Calculated properties

compound	symmetry	case	method	remark	result	lab value
Rb2K5Au3O2	I4/mmm	-	r2SCAN	-	mean Bader atomic volume of rubidium 31.1 Å^3; mean Bader atomic volume of potassium 21.9 Å^3; mean Bader atomic volume of gold 53.1 Å^3; mean Bader atomic volume of oxygen 20.9 Å^3	-
monoclinic BaBrClH	Pm, #6	-	PBEsol	-	polycrystalline transverse sound velocity 1.571 km/s; elastic Debye temperature θD 177.9 K	-
Zr0.52Hf0.25La0.23O1.89 glass	-	-	r2SCAN+rVV10	a learned potential made the glass; this method failed its lab check; its conductivities tend to be low	600 K thermal conductivity by the Allen-Feldman (AF) method 0.989 W/(m K)	-
FeNi3P2	Ibam	-	r2SCAN	metallic, and in good metals electrons carry most of the heat	K/G 2.97; longitudinal sound velocity vL 6.37 km/s; shear wave velocity 3.07 km/s; Debye-averaged speed of sound 3.45 km/s; θ_Debye 460 K; κL,min 1.4 W/(m K)	-
hexagonal NiSc6Te2	P-62m, #189	-	r2SCAN	-	single-axis rms displacement u_rms (Sc, 298 K) 0.097 Å; single-axis rms displacement u_rms (Ni, 298 K) 0.148 Å; single-axis rms displacement u_rms (Te, 298 K) 0.082 Å	-
Zn(OH)2·H2O	P1	(010) surface	PBEsol	-	γ_surf 0.30 J/m^2	-
Sc6PdAl5	Cmmm	-	r2SCAN	-	bulk modulus 86 GPa	-
tetragonal Al2PbS4	I422, #97	-	rSCAN	doubtful: it includes the strain energy of another functional's geometry	ΔHf -1.13 eV/atom	-
orthorhombic BMoV	Pnma, #62	-	r2SCAN	-	450 nm reflectance 51 %; 550 nm reflectance 55 %; 633 nm reflectance 57 %; 650 nm reflectance 57 %	-
monoclinic ClN3Pa2	C2/m, #12	-	r2SCAN+rVV10	-	ΔHf -2.08 eV/atom	-
tetragonal AlCCrY2	P4/mmm, #123	-	r2SCAN	-	yttrium 4d density of states at the Fermi energy per eV per yttrium atom 0.43; chromium 3d density of states at the Fermi energy per eV per chromium atom 0.37; aluminum 3p density of states at the Fermi energy per eV per aluminum atom 0.24; carbon 2p density of states at the Fermi energy per eV per carbon atom 0.10	-
Pm-3m ScPt3(110) on R-3m KTbS2(10-14)	-	-	r2SCAN+rVV10	this method failed a lab check: work of separation	work of separation W_sep 1.93 J/m^2	-
CaHgO2	C2/m	-	revPBE0	-	volume 17.9 A^3/atom	-
β-Al1.25In0.25Ga0.5O3–β-(Al0.625Ga0.375)2O3 heterointerface, (−201) orientation, at the in-plane lattice constant of β-Al0.75Ga1.25O3	-	-	a dielectric-dependent hybrid with spin–orbit coupling	this method failed a lab check: barrier for holes	valence band step from the second layer to the first layer 0.255 eV	-
Hf6FeGe2	P-62m	-	r2SCAN	-	number of electrons in occupied 5d states per Hf atom 3.1; centre of gravity of the occupied Hf 5d states with respect to the Fermi energy -1.87 eV; number of electrons in occupied 3d states per Fe atom 6.8; centre of gravity of the occupied Fe 3d states with respect to the Fermi energy -2.44 eV; number of electrons in occupied 4s states per Ge atom 1.3; centre of gravity of the occupied Ge 4s states with respect to the Fermi energy -9.05 eV	-
La3Te4	I-43d	-	r2SCAN+rVV10	-	volume 32.3 A^3/atom	volume = 31.88 Å³/atom (diffraction)